Simulation summary

At the r2SCAN level, Ca₃NiTiO₆ [No. 167] shows a magnetic moment of 0.18 μB/atom.

According to HSE06, VCuTe₂ [No. 11] (up-down-up-down spin configuration) has a magnetic moment of 0.02 μB/atom.

According to r2SCAN, amorphous SiO2/largely crystalline HfO2 with an oxide layer of 75% Be and 25% Ga (remark: a learned potential made the glass) has a threshold shift of 0.144 V, an added thickness of 1.366 Å and an energy per cation from its crystalline oxide of 0.456 eV.

At the r2SCAN level, Sr₆Ni₃O₁₁ [No. 71] shows a volume of 13.3 Å³/atom.

At the r²SCAN+rVV10 level, Ga2NpF6 [P-3m1] shows a mean Bader basin volume (Ga) of 24.8 Å³, a mean Bader basin volume (Np) of 17.2 Å³ and a mean Bader basin volume (F) of 17.2 Å³.

According to HSE06, a random solid solution of Ca₀.₃₅Ba₀.₆₅MoO₄ [No. 88] has a computed band gap with spin-orbit coupling of 5.30 eV and a computed gap bowing of 0.19 eV.

At the DD-r²SCANH level, calcium titanium trioxide (CaTiO₃) [No. 29] shows a computed band gap of 4.68 eV. Experimentally, CaTiO3 (Pnma) has a band gap of 3.51 eV (powder, 295 K, UV-vis).

According to PBEsol, Sr₂MgBN₃ [No. 123] has an elastic constant C13 of 63.41 GPa, an elastic constant C33 of 89.37 GPa, an elastic constant C44 of 10.86 GPa, a Poisson's ratio (Hill average) of 0.360, a longitudinal speed of sound in a polycrystal of 5.399 km/s and a transverse speed of sound in a polycrystal of 2.526 km/s.

According to MACE-MPA-0 (machine-learned potential), Ti₃MoIr₂ [No. 65] has a lowest optical phonon at the zone centre (negative if imaginary) of 85.33 cm⁻¹.

At the r2SCAN level, Na₃Tl₃IrO₈ [No. 166] shows a states at the Fermi level of 0.25 per eV per atom.

According to r2SCAN, W₈Mo [No. 139] has a states at the Fermi level of 0.39 per eV per atom.

At the r²SCAN+rVV10 level, triarsenic acid (H₅As₃O₁₀) [No. 2] shows a formation energy of -1.20 eV/atom. Experiment gives (As2O5)3(H2O)5 (phase not stated) a formation enthalpy of -1007.5 kcal/mol, or -1.2136 eV/atom (298 K).

According to PBEsol, HfZrW₄ [No. 216] has a formation energy of -0.15 eV/atom.

At the r²SCAN+rVV10 level, P-3m1 La2O3(0001) on P63/m Ca5P3O12F(11-20) shows a work of separation of 0.93 J/m², a shortest distance across of 2.17 Å and an interface dipole of 0.73 eV.

According to r2SCAN, LaYMgAl [No. 216] has an elastic constant (C11) of 71.5 GPa, an elastic constant (C12) of 37.9 GPa and an elastic constant (C44) of 53.7 GPa.

According to DD-r²SCANH, Sr₂ScSbO₆ [No. 87] has a computed widest gap near the Fermi level of 6.947 eV and a computed gap between filled and empty levels of 6.947 eV.